First-principles data

Ge2Se3S (space group Cm), (20-1) surface, ending in Se over S, from the bulk band edges / HSE06 / CBM depth below vacuum 4.40 eV
CaAlSiH(10-10) slab (space group P3m1), outermost layer AlH, subsurface Si, from the bulk band edges / HSE06 / CBM depth below vacuum 4.69 eV
Ca4(CN2)N2(001) slab (space group Pnma), outermost layer Ca, subsurface N, from the bulk band edges / HSE06 / CBM depth below vacuum -0.49 eV
ordered Ba1.5Ca0.5Si(011) slab (space group Ibam), outermost layer Si, subsurface Ba, from the bulk band edges / r²SCAN / CBM depth below vacuum 2.60 eV
rhombohedral Sb2Se3(01-111) slab, outermost layer Se (out of SbSe), subsurface Sb (out of SbSe) and Se, from the bulk band edges / r2SCAN+rVV10 / CBM depth below vacuum 4.50 eV; vs measured: Sb2Se3 (Pnma): surface electron affinity 4.15 eV
ScSiSe3 (space group R-3), 2D slab, layer count 1 / rMS-RPBEl / CBM depth below vacuum 4.61 eV
rhombohedral NaAsF6 (space group R-3), (01-12) surface, ending in F over 2 F, from the bulk band edges / HSE06 / CBM depth below vacuum 3.40 eV
corundum-type Ga2O3(11-20) slab, film thickness 7.5 Å / HSE06 / CBM depth below vacuum 4.82 eV; vs measured: Ga2O3 (β): surface electron affinity 4 eV (bulk)
rock-salt SrSe (space group Fm-3m), (110) surface, ending in SrSe over SrSe, from the bulk band edges / r2SCAN+rVV10 / CBM depth below vacuum 2.24 eV; vs measured: SrSe (Fm-3m): surface electron affinity 1.77 eV (temperature dependence of conductivity and thermionic emission)
In4GeSb2Te(001) slab (space group I-42m), outermost layer a half layer of In, subsurface GeTe, from the bulk band edges / r2SCAN+rVV10 / CBM depth below vacuum 4.41 eV
Ca3AsN (space group Pnma), (121) surface, ending in 4 Ca over Ca, from the bulk band edges / HSE06 / CBM depth below vacuum 0.35 eV
RbAuSe (space group Cmcm), (100) surface, ending in RbAuSe over RbAuSe, from the bulk band edges / r2SCAN+rVV10 / CBM depth below vacuum 2.37 eV
NiSi3P4(001) slab (space group I-42m), outermost layer a half layer of NiSi, subsurface 2 P, from the bulk band edges / r²SCAN / CBM depth below vacuum 4.18 eV
Zn3GaAlSe6(11-20) slab (space group R3), outermost layer Zn2Se2 (out of Zn2Se3), subsurface GaAlSe3, from the bulk band edges / HSE06 / CBM depth below vacuum 3.77 eV
CdZn2Se3(11-20) slab (space group P3m1), film thickness 8.2 Å / PBE0@PBE / CBM depth below vacuum 3.47 eV
ordered Cd0.8Zn0.2Se(11-20) slab (space group R3m), outermost layer Cd4ZnSe5, subsurface Cd4ZnSe5, from the bulk band edges / HSE06 / CBM depth below vacuum 4.63 eV
Hf3Ni4Sb4(101) slab (space group I-42m), outermost layer a half layer of Sb, subsurface Ni, from the bulk band edges / HSE06 / CBM depth below vacuum 3.82 eV
tetragonal Mg2TiO4(001) slab, outermost layer a half layer of Mg, subsurface O, from the bulk band edges / HSE06 / CBM depth below vacuum 2.03 eV
Ca2HfO4(100) slab (space group Pbam), film thickness 11.4 Å / mTASK / CBM depth below vacuum 0.65 eV
Ba2AuP(110) slab (space group Fm-3m), film thickness 11.0 Å / LDA / CBM depth below vacuum 2.84 eV
Y4GeO8(110) slab (space group Pnma), outermost layer O, subsurface YO, O and 2 O, from the bulk band edges / HSE06 / CBM depth below vacuum 1.91 eV
CrSiTe3 (space group R-3), sheet, 1 layer / rSCAN / CBM depth below vacuum 4.50 eV
CuWO4(001) slab (space group P21/c), film thickness 10.5 Å / r²SCAN (remark: not the ground state) / CBM depth below vacuum 5.90 eV
Sr2CdWO6 (space group P21/c), (001) surface, ending in 2 O over CdW, from the bulk band edges / HSE06 / CBM depth below vacuum 2.50 eV